| crystal | symmetry | theory | result | observed |
|---|---|---|---|---|
| CuAl5O8 | F-43m | r2SCAN | crystal density 4.20 g/cc; E_hull (compound itself excluded from the hull) 115 meV/atom; E_coh per atom 6.09 eV/atom | - |
| Y2CoGa8 | P4/mmm | r2SCAN | crystal density 6.762 g/cc; mean nearest-neighbour distance 2.733 angstrom; lattice constant a 4.201 angstrom; c lattice constant 11.06 angstrom; average distance from the Y site to its 12 nearest neighbors 2.984 angstrom | a = 4.249, c = 11.053 Å (tetragonal Ho2CoGa8 type, powder XRD) |
| Ca2AuN | Cmcm | r2SCAN | crystal density 6.15 g/cc; E_hull (compound itself excluded from the hull) -38 meV/atom; E_coh per atom 4.01 eV/atom; D(EF) 0.08 per eV per atom | - |
| BaLa2BeO5 | P2_1/c | r2SCAN | crystal density 6.60 g/cc; E_hull (compound itself excluded from the hull) -36 meV/atom; E_coh per atom 6.48 eV/atom | - |
| HgGa2O4 | Pnma | r2SCAN | crystal density 8.10 g/cc; E_hull (compound itself excluded from the hull) 31 meV/atom; E_coh per atom 4.08 eV/atom | - |
| Mg20Sb13 | P-1 | r²SCAN+rVV10 | crystal density 3.72 g/cc; E_hull (compound itself excluded from the hull) 68 meV/atom; E_coh per atom 2.62 eV/atom | - |
| Na3CaFe2(PO4)3 | C2/c | r²SCAN+U | crystal density 3.32 g/cc; E_hull (compound itself excluded from the hull) 39 meV/atom | - |
| ZnSc3InGa4TiO15 | C2/m | r2SCAN | crystal density 4.98 g/cc; E_coh per atom 5.68 eV/atom | - |
| Zr4HfVN6 | C2/m | r2SCAN | crystal density 7.217 g/cc; mean nearest-neighbour distance 2.075 angstrom; lattice constant a 12.51 angstrom; unit cell dimension b 3.250 angstrom; c lattice constant 8.102 angstrom; lattice parameter β (conventional cell) 108.6 ° | - |
| Cu16Cd7GaO32 | I-4 | r²SCAN+U | crystal density 6.76 g/cc; E_hull (compound itself excluded from the hull) 33 meV/atom; D(EF) 0.11 per eV per atom | - |
| SnAs3 | R-3m | r2SCAN | crystal density 5.84 g/cc; E_hull (compound itself excluded from the hull) 0 meV/atom; E_coh per atom 3.01 eV/atom; D(EF) 0.22 per eV per atom | - |
| LiYCu2Ge2 | P-3m1 | r2SCAN | crystal density 6.27 g/cc; E_hull (compound itself excluded from the hull) 23 meV/atom; E_coh per atom 4.06 eV/atom; D(EF) 0.36 per eV per atom | - |